We ran HSE06 on C15 ZrCo₂ (space group Fd3̄m, #227) (+1.6% axial strain along [001] at fixed cross-section) and found that its theoretical band-gap energy is 0.00 eV.
When HfNb₃Sn₂ (space group Amm2, #38) is calculated with PBEsol (remark: doubtful: it relaxed to a cell whose proportions differ from the given one's by over 8%), the theoretical band-gap energy is 0.00 eV.
We ran LDA on Ga₃AlP₃N (space group Amm2, #38) and found that its theoretical band-gap energy is 0.00 eV.
We ran HSE06 on Gd2OsIrP2O2 (space group P-4m2) and found that its theoretical band-gap energy is 0.00 eV.
When Ag₄CuIn (space group P3m1, #156) is calculated with HSEsol, the theoretical band-gap energy is 0.00 eV.
When Ti5VS10 (space group P-1) is calculated with HSE06, the theoretical band-gap energy is 0.24 eV.
We ran HSE12s on CuGaSe₂ (space group I4̄2m, #121) and found that its theoretical band-gap energy is 2.40 eV. Experimentally, CuGaSe2 (chalcopyrite, I-42d) has a band gap of 1.63 eV (298 K).
We ran r2SCAN on Ca₂Ir₂In (space group Immm, #71) and found that its theoretical band-gap energy is 0.00 eV.
We ran PBEsol on TiAlV₂C₄ (010) (space group C2/m, #12) (7.4 Å thick) and found that its theoretical band-gap energy is 0.00 eV.
We ran HSE06 on CsPF₆ (space group R3̄m, #166) and found that its theoretical band-gap energy is 9.91 eV.
When Sr₂Mg(BO₃)₂ (space group C2/m, #12) is calculated with HSE06, the theoretical band-gap energy is 6.52 eV. Experimentally, Sr2Mg(BO3)2 (C2/m) has an optical gap of 7.21 eV (single crystal, UV cut-off edge in transmission).
We ran AM05 on wurtz-kesterite Ag₂ZnSiS₄ (+3% biaxial (010) strain at constant perpendicular cell length) and found that its theoretical band-gap energy is 1.52 eV. Experiment gives unstrained Ag2ZnSiS4 (Pc) an optical gap of 3.28 eV.
When ordered W₀.₇₅Mo₀.₂₅S₂ (space group Imm2, #44) (biaxially strained by -2% in the (010) plane) is calculated with LDA, the theoretical band-gap energy is 0.97 eV. In the lab, W0.75Mo0.25S2 (alloy, P63/mmc) shows a band gap of 2.27 eV (1 layer, 300 K, scanning tunnelling spectroscopy).
We ran GW (G0W0 from r²SCAN) on calcite (CaCO₃) and found that its theoretical band-gap energy is 8.76 eV.
We ran HSE06 on Ca₃STe₂ (space group I4/mmm, #139) (lattice parameters set to Sr₃STe₂ values) and found that its theoretical band-gap energy is 2.76 eV.
We ran HSE06 on Ba₂CaCuFe₂F₁₄ (space group C2/c, #15) and found that its theoretical band-gap energy is 4.69 eV.
When ZnVF6 (space group P312) (on the lattice of ZnNbF6) is calculated with HSE06, the theoretical band-gap energy is 2.99 eV.
When Cu₂GeTe₂Se (space group Cc, #9) is calculated with HSE06, the theoretical band-gap energy is 0.19 eV.
When C₁₅H₁₅NO₅ (space group P1̄, #2) is calculated with HSE06, the theoretical band-gap energy is 3.42 eV.
We ran HSE06 on LaSc3As4Se4 (space group Pm) and found that its theoretical band-gap energy is 0.38 eV.
When La₂CuAgGe₂ (space group P6̄m2, #187) is calculated with HSE06, the theoretical band-gap energy is 0.00 eV.
We ran HSE06 on Ca2ZrO4 (space group Pbam) and found that its theoretical band-gap energy is 5.47 eV.
When ZnTe (space group F4̄3m, #216) (+1.6% strain applied along the [111] axis) is calculated with GLLB-SC, the theoretical band-gap energy is 1.84 eV. Experimentally, unstrained ZnTe (F-43m) has a band gap of 2.26 eV (bulk).
We ran HSE06 on CaYAlTiO₆ (space group P2₁, #4) and found that its theoretical band-gap energy is 5.10 eV.